First-principles data

formula, space group, system, experimental value, theory, remark, result
orthorhombic LuFeO3, #62, -, "optical gap = 2.06 eV (taking the gap as direct, at an unstated temperature, from a Tauc plot of absorbance, on a powder)", r²SCAN+U, -, calculated E_g (direct) 2.74 eV
Na2La4Ta2S11O, P1, at 1.5 GPa, -, r2SCAN meta-GGA, -, lattice parameter along the a axis 6.436 angstrom; unit-cell parameter b 7.217 angstrom; cell parameter along the c axis 9.552 angstrom; density 4.986 g/cc; nearest-neighbor distance averaged over all atoms 2.470 angstrom; shortest La nearest-neighbour distance 2.476 angstrom
K3(CO3)F, #167, p-type transport, -, HSE06 + SOC, "The holes are so heavy that they may hop rather than move in bands, which the calculation assumes", "S (900 K, doping 1e+18 cm⁻³) 794 μV K⁻¹; S (900 K, doping 1e+19 cm⁻³) 596 μV K⁻¹; S (900 K, doping 1e+20 cm⁻³) 397 μV K⁻¹; S (900 K, doping 1e+21 cm⁻³) 195 μV K⁻¹"
CsScTe2, #194, -, -, AK13, -, CBM effective mass 1.09 m_0